DFT results

cubic Rb (space group Im-3m), (111) plane strained biaxially by +0.8% | r2SCAN | electrical resistivity at 300 K 5.4 μΩ-cm; vs lab value: unstrained Rb (bcc, Im-3m): resistivity 12.5 μΩ cm (293 K)
Sr2ZnN2 (space group I4/mmm), at 5 GPa | HSE06@PBE | calculated electronic band gap 1.82 eV
tetragonal SrAl<sub>2</sub>Te<sub>4</sub> (space group I422) | an optimally tuned hybrid (PBE-based) | short-range HFX fraction α<sub>SR</sub> (tuned) 36.6 % | quadratic spread of the Wannier function used to tune the functional 2.97 Å²
orthorhombic KNaZn<sub>2</sub>P<sub>2</sub> (space group Pmma) | rev-vdW-DF2 | atomic volume 22.3 Å3/atom
RbSnS4 (space group P21/c) | r2SCAN+rVV10 | enthalpy of formation -0.71 eV atom⁻¹
BaFeNiAs2 (space group P4/nmm) | PBE | calculated electronic band gap 0.00 eV
3R-LiTiS<sub>2</sub> | r2SCAN | atomic volume 16.2 Å3/atom; vs lab value: LiTiS2 (P-3m1): volume 16.03 Å³/atom (diffraction)
thallium copper manganese sulfide TlCuMnS2 (space group I-4m2, tetragonal) | r2SCAN | D<sub>calc</sub> 6.24 g/cm³ | decomposition energy ΔE<sub>d</sub> (compound minus competing phases) -13 meV per atom | cohesion energy 3.70 eV atom⁻¹
TaNbSi2 (space group Fm-3m) | PBEsol | lowest optical-branch frequency at the BZ center (negative for an imaginary mode) 96.98 cm^-1
α-LiFeO2-type LiInO<sub>2</sub> | PBE | conduction-band effective mass 0.29 m₀
B3 AlP | PBEsol on HSE06 bands with spin–orbit coupling | one-third of the trace of the electron mobility tensor at 300 K 518.0 cm²/Vs | average electron mobility μ<sub>e</sub> parallel to the strain plane at 300 K 518.0 cm²/Vs | out-of-plane electron mobility at 300 K under in-plane strain 518.0 cm²/Vs | direction-averaged hole drift mobility at 300 K 97.24 cm²/Vs | in-plane averaged hole mobility μ<sub>h</sub> (strained plane, T = 300 K) 97.24 cm²/Vs | component of the hole mobility tensor normal to the strained plane at 300 K 97.24 cm²/Vs; vs lab value: electron mobility 80 cm²/(V s) (295 K, Hall mobility)
tetragonal CaNi<sub>2</sub>Si<sub>2</sub> (space group I4/mmm) | PBEsol | atomic volume 14.9 Å3/atom